Calculated properties

Calculations on orthorhombic-I zirconium oxide with DFT (r2SCAN) yield a K of 224 GPa. As measured, ZrO2 (Pbca) has a bulk modulus of 220 GPa (high-pressure orthorhombic-I, powder, isothermal, zero-pressure value from 10-25 GPa data, derivative assumed 5, static compression).
With r2SCAN with HSE06 band edges, we obtain for an Ag vacancy (V<sub>Ag</sub>) in silver tetrathiophosphate (Ag<sub>3</sub>PS<sub>4</sub>) (Pmn2<sub>1</sub>, #31) (4b site (0.22, 0.3, 0.45), under growth conditions most favorable to the defect) a formation energy ΔE<sub>f</sub> with the Fermi level at the center of the bandgap of -0.30 eV.
With r2SCAN+U+rVV10 shifted to the HSE06 gap, we obtain for TiSrTlCl<sub>6</sub> (Cc, #9) a long-wavelength limit of the optical refractive index n<sub>∞</sub> of 1.91, an electronic part of the relative permittivity (ε<sub>el</sub>) of 3.65, a refractive index at 589 nm of 1.96, an optical birefringence (λ → ∞) of 0.046, a birefringence at 589 nm of 0.050 and a lowest photon energy with direct absorption coefficient α<sub>dir</sub> ≥ 1 μm⁻¹ of 2.81 eV.
With r2SCAN shifted to the HSE06 gap + spin-orbit coupling, we obtain for lead diselenide (PbSe<sub>2</sub>) (Pnnm, #58) a long-wavelength limit of the optical refractive index n<sub>∞</sub> of 3.82, an electronic part of the relative permittivity (ε<sub>el</sub>) of 14.6, a refractive index at 589 nm of 3.11, an optical birefringence (λ → ∞) of 1.587, a birefringence at 589 nm of 1.232 and a lowest photon energy with direct absorption coefficient α<sub>dir</sub> ≥ 1 μm⁻¹ of 0.55 eV.
Calculations on p-type conduction in wurtzite gallium(III) antimonide (P6<sub>3</sub>mc, #186) with r2SCAN + spin-orbit coupling (remark: The undoped crystal's own electrons and holes change the coefficient by 10 μV/K or more up to 10¹⁹ per cm³ at 600 K and up to 10¹⁹ at 900 K, and the second set's often at heavier doping and lower temperature too. Those values, of which some even have their sign reversed, hang on the gap, and on giving electrons and holes the same relaxation time. r2SCAN usually makes a gap too narrow. HSE06 gives these bands a gap of 0.50 eV) yield a Seebeck coefficient at 900 K and a carrier concentration of 1e+18 cm⁻³ of -139 μV K⁻¹, a Seebeck coefficient at 900 K and a carrier concentration of 1e+19 cm⁻³ of 84 μV K⁻¹ and a Seebeck coefficient at 900 K and a carrier concentration of 1e+20 cm⁻³ of 160 μV K⁻¹.
Calculations on Sn₃Pb₃SeSTe₄ (#1) (2 + 2 superlattice) with DFT-PBEsol yield a formation energy per atom of -0.37 eV atom⁻¹.
Calculations on KMg4Bi3 (R-3m) with PET-MAD-S 1.6 (machine-learned potential) (remark: without LO-TO splitting) yield a highest Γ-point phonon frequency of 289 cm-1.
Calculations on HoCe<sub>2</sub>Rb<sub>3</sub>S<sub>6</sub> (C2/m, #12) with r2SCAN+rVV10 yield an electron mass 4° off the ab-plane normal of 0.98 m0 and an effective electron mass m*<sub>e</sub> (⊥ to that direction) of 1.2 m0.
With DFT (r2SCAN), we obtain for Cu2Cr3NbS8 (P2221) a modulus of rigidity of 39.9 GPa, a Young's modulus of 105 GPa, a Poisson ratio (ν) of 0.31, a density ρ of 4.28 g/cm3, a K of 92.6 GPa and a universal anisotropy index A^U of 0.05.
With DFT (r2SCAN), we obtain for CaGeO3 (Cmcm) (remark: without LO-TO splitting) a highest Γ-point phonon frequency of 734 cm-1.
With DFT (r2SCAN), we obtain for Rh8InSb2 (Immm) a number of 4d electrons per rhodium atom in filled states of 8.3, a mean energy of the filled rhodium 4d states measured from the Fermi level of -2.42 eV, a number of 5s electrons per indium atom in filled states of 1.1, a mean energy of the filled indium 5s states measured from the Fermi level of -6.62 eV, a number of 5p electrons per indium atom in filled states of 2.1 and a mean energy of the filled indium 5p states measured from the Fermi level of -3.60 eV.
Calculations on AuCa<sub>2</sub>Te (Cmcm, #63) with r2SCAN+rVV10 yield an ε″ (interband, 0.5 eV) of 3.6, an ε″ (interband, 0.75 eV) of 2.0, an ε″ (interband, 1 eV) of 1.7, an ε″ (interband, 1.25 eV) of 2.0, an ε″ (interband, 1.5 eV) of 2.3 and an ε″ (interband, 2 eV) of 3.0.
With hybrid DFT (HSE06), we obtain for Ca<sub>10</sub>As<sub>6</sub>O<sub>24</sub>S (P-3, #147) a calculated minimum vertical gap between the valence and conduction bands of 4.45 eV and a calculated SOC-corrected band gap of 4.42 eV.
Calculations on AlCo<sub>2</sub>Fe<sub>6</sub> (P-3m1, #164) with DFT (r2SCAN) yield a net magnetization of 2.05 μ_B/atom.
Calculations on TiW<sub>5</sub>N<sub>6</sub> (P3m1, #156) with hybrid DFT (HSE06) yield a calculated band-gap energy of 0.00 eV.
Calculations on p-type conduction in indium tribromide (InBr<sub>3</sub>) (C2/m, #12) with r2SCAN + spin-orbit coupling yield a peak relaxation-time-normalized power factor at room temperature of 17 ×10¹⁰ W/(m K² s), a peak relaxation-time-normalized power factor at 600 K of 24 ×10¹⁰ W/(m K² s) and a peak relaxation-time-normalized power factor at 900 K of 25 ×10¹⁰ W/(m K² s).
With r2SCAN+rVV10 shifted to the HSE06 gap, we obtain for RbAuPo (Pmma) a calculated absorption edge offset above E<sub>g</sub> of 0.31 eV and a lowest photon energy with direct absorption coefficient α<sub>dir</sub> ≥ 10 μm⁻¹ of 1.88 eV.
With DFT (r2SCAN), we obtain for Ir<sub>5</sub>Nb<sub>4</sub>Hf (P4/mmm, #123) a volume per atom of 16.1 Å3/atom.
With DFT (r2SCAN), we obtain for Nb5Mo4Ir (P4/mmm) a C<sub>11</sub> of 373 GPa, a C<sub>12</sub> of 179 GPa, a C<sub>13</sub> of 149 GPa, a C<sub>33</sub> of 401 GPa, a C<sub>44</sub> of 61.2 GPa and a C<sub>66</sub> of 68.0 GPa.
Calculations on a (001) slab of Dy<sub>4</sub>B<sub>4</sub>O<sub>11</sub>F<sub>2</sub> (C2/c, #15) (B termination above O and O, from the bulk band edges) with DFT (r2SCAN) (remark: 4f levels left out) yield a surface ionization energy of 7.15 eV.
Calculations on RuTiSr<sub>2</sub>O<sub>6</sub> (I4/m, #87) (at 20 gigapascals) with DFT (r2SCAN) yield a volumetric change of -8.382 %.
With Boltzmann equation in r2SCAN, we obtain for La<sub>3</sub>B<sub>2</sub>N<sub>3</sub> (P2/m, #10) a fraction of the phonon thermal conductivity carried by interband tunneling at room temperature (r2SCAN BTE) of 4.62 % and a mean fractional phonon linewidth ⟨Γ/ω⟩ at room temperature from r²SCAN of 2.7 %.
Calculations on Al<sub>2</sub>GaBSb<sub>4</sub> (R3m, #160) with PET-OMat-S (machine-learned potential) yield a compression modulus of 54 GPa.
Calculations on RhGe (Pnma) with PET-MAD-S 1.6 (machine-learned potential) yield a formation energy per atom of -0.57 eV atom⁻¹. Measurements on it find a formation enthalpy of -110 kJ/mol (by direct synthesis calorimetry).
With r2SCAN+rVV10 with HSE06 band edges, we obtain for a Se vacancy (V<sub>Se</sub>) in InMg<sub>2</sub>AgSe<sub>4</sub> (I-42m, #121) (in the growth limit that most favours this defect) (remark: further charges may be stable) a ΔE<sub>f</sub>(q = +2) with the Fermi energy at the VBM of 0.82 eV and a ΔE<sub>f</sub>(q = 0) with the Fermi energy at the VBM of 2.38 eV.
With rev-vdW-DF2, we obtain for PtSnS<sub>4</sub> (P3m1, #156) (1/1 superlattice) an average electron effective mass of 0.54 m0.
Calculations on KMgAs (P4/nmm) with DFT (r2SCAN) yield a net magnetization of 0.00 μ_B/atom.
With HSE06 + spin-orbit coupling, we obtain for holes in CaBi2Te4 (R-3m) a Seebeck coefficient at 600 K and a carrier concentration of 1e+18 cm⁻³ of -47 μV K⁻¹, a Seebeck coefficient at 600 K and a carrier concentration of 1e+19 cm⁻³ of 214 μV K⁻¹ and a Seebeck coefficient at 600 K and a carrier concentration of 1e+20 cm⁻³ of 125 μV K⁻¹.
With DFT (r2SCAN), we obtain for La3Rh2In3Ge (P-62m) an ε″ (interband, 0.5 eV) of 51, an ε″ (interband, 0.75 eV) of 37, an ε″ (interband, 1 eV) of 32, an ε″ (interband, 1.25 eV) of 29, an ε″ (interband, 1.5 eV) of 25 and an ε″ (interband, 2 eV) of 27.
With DFT (r2SCAN), we obtain for Ba3Ca2Au2 (C2/m) a minimum Ca–Au interatomic distance of 3.01 Å and a minimum Ba–Au interatomic distance of 3.38 Å.
Calculations on scheelite-type calcium molybdenum oxide (I4<sub>1</sub>/a, #88) with revPBE yield a shear modulus (isotropic average) of 29.2 GPa, a polycrystalline Young's modulus E of 75.9 GPa, a ν (polycrystalline) of 0.300, a stiffness matrix element C11 of 114 GPa, a stiffness matrix element C12 of 41.0 GPa and a stiffness matrix element C13 of 41.6 GPa. Measurements on it find a shear modulus of 40 GPa, a Young's modulus of 103 GPa, a Poisson's ratio of 0.286 (tetragonal, single crystal, 298 K, Hill average of single-crystal constants, adiabatic, ultrasonic pulse), a C11 of 145 GPa (tetragonal 4/m, single crystal), a C12 of 64.8 GPa (single crystal, 293 K) and a C13 of 44.6 GPa (single crystal).
With r2SCAN shifted to the HSE06 gap, we obtain for Ag2 Be1 Ge1 S4 (I4̄) a n(E ⊥ c) at 589 nm of 2.66 and a refractive index along the c axis at 589 nm of 2.60.